Within r2SCAN, VIrPtZn [P4mm, no. 99] is found to have a largest on-site spin moment (sphere-integrated) of 0.99 μB. Hf2Co7 [C2/m, no. 12] was studied in HSE06 (remark: doubtful: it relaxed to a cell whose proportions differ from the given one's by over 8%), where its theoretical E_g equals 0.0 eV. FeCoSi [P63/mmc, no. 194] was studied in PET-OMat-S (machine-learned potential), where its wavenumber of the lowest-lying optical phonon at the Brillouin zone centre (negative if imaginary) equals -143.7 1/cm. Within r2SCAN+rVV10, a (010)-oriented surface of Ga4AsP3 [Amm2, no. 38] is found to have a surface energy of 1.0 J/m². Within r2SCAN, Ta5VSn2 [P-4m2] is found to have a 5d orbital population per Ta atom (occupied states) of 4.1, a mean energy of the filled tantalum 5d states measured from the Fermi level of -1.99 eV, a 3d orbital population per V atom (occupied states) of 3.9, a mean energy of the filled vanadium 3d states measured from the Fermi level of -1.42 eV, a 5s orbital population per Sn atom (occupied states) of 1.2 and a mean energy of the filled tin 5s states measured from the Fermi level of -8.66 eV. Ba2ZnV2O8 [P21/c] was studied in PBE0, where its enthalpy of formation equals -2.7 eV per atom. Within DD-RSH-CAM with spin-orbit coupling, Mg2TeO5 [Cmcm, no. 63] is found to have a theoretical smallest vertical gap relative to the band gap E_g, both from DD-RSH-CAM of 0.00 eV. Within r2SCAN, CsK3Zn2Se4 [Cm, no. 8] is found to have a wavenumber of the lowest-lying optical phonon at the Brillouin zone centre (negative if imaginary) of 56.75 1/cm, an average high-frequency dielectric constant of 3.993 and a mean long-wavelength refractive index of 1.998. Within r2SCAN0, AgAlO2 [P63/mmc] (remark: without LO-TO splitting) is found to have a highest Γ-point phonon frequency of 847 1/cm. When AgAlO2 (3-layer polytype, R-3m) is measured, the highest zone-centre phonon is 711 cm⁻¹ (powder, Raman). Within r2SCAN+rVV10, GeV2S5 [C222, no. 21] is found to have a volumetric mass density of 3.75 g/cc, an E_hull (compound itself excluded from the hull) of 51 meV per atom and an E_coh of 4.55 eV per atom. MnTaSe3 [P21/m, no. 11] was studied in PBEsol+DMFT, where its largest local d moment surviving at long times in the paramagnet equals 3.811 μB and its max. d-shell μ_inst equals 3.942 μB. Within PBEsol + SOC, Pt5SnP [P4/mmm, no. 123] is found to have an energy below which phonons contribute half of the electrical resistivity at 77 K of 7.2 meV. Within r2SCAN, NiRh6Ir2 [P-1] is found to have a Ni-projected spin moment magnitude from a calculation with spin-orbit coupling of 0.85 μB and a total spin moment (SOC included) of 2.40 μB per formula unit. Within r2SCAN+rVV10 with HSE06 band edges, ML GaSe contacted by NbS2 (remark: this method failed a lab check: a barrier's change between two contacts, against spectra) is found to have an n-type barrier height of 2.43 eV and a p-type barrier height of 0.556 eV. Within HSE06, InSCl [P21/c, no. 14] is found to have a theoretical smallest direct gap of 3.44 eV and a bandgap calculated with spin–orbit coupling (SOC) of 3.44 eV. Within HSE06, C10H18I2O4Sn [C2/c, no. 15] is found to have a theoretical smallest direct gap of 4.73 eV, a bandgap calculated with spin–orbit coupling (SOC) of 4.56 eV and a theoretical smallest same-k valence-to-conduction gap with SOC of 4.56 eV. Ba3GeSe4 [Pm] was studied in r2SCAN+rVV10, where its 5p orbital population per Ba atom (occupied states) equals 6.0, its DOS-weighted average of E − E_VBM over occupied Ba 5p states equals -12.21 eV, its 4s orbital population per Ge atom (occupied states) equals 1.8, its DOS-weighted average of E − E_VBM over occupied Ge 4s states equals -6.87 eV, its 4p orbital population per Ge atom (occupied states) equals 2.1 and its 4p orbital population per Se atom (occupied states) equals 5.2. TlAgAcCl5 [C2/c, no. 15] was studied in r2SCAN+rVV10, where its 5f orbital population per Ac atom (occupied states) equals 0.4, its DOS-weighted average of E − E_VBM over occupied Ac 5f states equals -2.05 eV, its 3p orbital population per Cl atom (occupied states) equals 5.4 and its DOS-weighted average of E − E_VBM over occupied Cl 3p states equals -2.19 eV. Nowotny–Juza lithium zinc phosphide (at p = 3 GPa) was studied in rSCAN, where its cell volume per atom equals 15 Å³/atom. Measurements on LiZnP (F-43m) at ambient pressure find a volume of 16.08 Å³/atom (diffraction). Within r2SCAN, Mn3MoN4 [P3m1, no. 156] is found to have a volumetric mass density of 6.84 g/cc, an E_hull (compound itself excluded from the hull) of 7 meV per atom, an E_coh of 4.92 eV per atom and a D(E_F) of 0.10 per eV per atom. L12 DyAl3 was studied in r2SCAN, where its lightness in the CIE L*a*b* color space equals 82, its a* equals -1, its color parameter b* equals -3 and its CIELAB chroma equals 3. Within r2SCAN, ScTa2B6 [P6/mmm, no. 191] is found to have a 3d orbital population per Sc atom (occupied states) of 2.1, a mean energy of the filled scandium 3d states measured from the Fermi level of -4.08 eV, a 5d orbital population per Ta atom (occupied states) of 3.9, a mean energy of the filled tantalum 5d states measured from the Fermi level of -4.71 eV, a 2p orbital population per B atom (occupied states) of 2.5 and a mean energy of the filled boron 2p states measured from the Fermi level of -6.01 eV. Ga2Se3 (010) with a Sb (01-15) overlayer was studied in r2SCAN+rVV10 with HSE06 band edges (remark: this method failed a lab check: a barrier's change between two metals on one substrate), where its n-type barrier height equals 1.18 eV and its p-type barrier height equals 0.88 eV. bunsenite (nickelous oxide) was studied in vdW-DF2, where its μ_spin(Ni) equals 1.41 μB. As measured, it has an ordered moment of 2 μB (rock salt, for Ni).